Task: give the experimental result for CaFe4As3 (Pnma, 32 atoms per cell, 80 K, diffraction).
Answer: unit cell volume 512 Å³, or 16.00 Å³ per atom

Task: give the experimental result for GdNi3 (R-3m, hexagonal axes, 36 atoms per cell, polycrystal, powder XRD).
Answer: unit cell volume 534.1 Å³, or 14.84 Å³ per atom

Task: give the experimental result for Sb2O3 (senarmontite, Fd-3m, Z = 16).
Answer: unit cell volume 1353 Å³, or 16.91 Å³ per atom

Task: give the experimental result for ZnPH7C2NO3 (P21/c, Z = 4, 293 K, diffraction).
Answer: unit cell volume 561.5 Å³, or 9.36 Å³ per atom

Q: What unit cell volume has been measured for TiRh3 (AuCu3 type, Pm-3m, 4 atoms per cell)?
A: 55.79 Å³, or 13.95 Å³ per atom.

Q: What unit cell volume has been measured for B (tetragonal (tP50), P42/nnm, 50 atoms per cell, approximate value)?
A: 387.4 Å³, or 7.75 Å³ per atom.

Q: What unit cell volume has been measured for Ba2LuRuO6 (Fm-3m, Z = 4, diffraction)?
A: 566 Å³, or 14.15 Å³ per atom.

Task: give the experimental result for H6C6Br2O3 (C2/c, 136 atoms per cell, 293 K, diffraction).
Answer: unit cell volume 1744 Å³, or 12.82 Å³ per atom

Q: What unit cell volume has been measured for YbPO4 (xenotime, I41/amd, 24 atoms per cell, single crystal, single-crystal X-ray diffraction)?
A: 276.4 Å³, or 11.52 Å³ per atom.

Task: give the experimental result for Cs2NaAsO4 (P21/m, 16 atoms per cell, diffraction).
Answer: unit cell volume 308.4 Å³, or 19.27 Å³ per atom

Task: give the experimental result for CaMg(CO3)2 (dolomite, R-3, hexagonal axes, 30 atoms per cell, 297 K).
Answer: unit cell volume 320.2 Å³, or 10.67 Å³ per atom

Q: What unit cell volume has been measured for HgPtF6 (LiSbF6 type, R-3, hexagonal axes, Z = 3, powder)?
A: 337.5 Å³, or 14.06 Å³ per atom.

Task: give the experimental result for Zr5Al3 (I4/mcm, Z = 4).
Answer: unit cell volume 658.7 Å³, or 20.59 Å³ per atom

Q: What unit cell volume has been measured for Cs2CdCl4 (I4/mmm, 14 atoms per cell, diffraction)?
A: 467 Å³, or 33.36 Å³ per atom.

Q: What unit cell volume has been measured for Ba5Tm8Zn4O21 (I4/m, 76 atoms per cell, diffraction)?
A: 1061 Å³, or 13.96 Å³ per atom.

Task: give the experimental result for CsMnP4O12 (P21, 36 atoms per cell, diffraction).
Answer: unit cell volume 511.7 Å³, or 14.21 Å³ per atom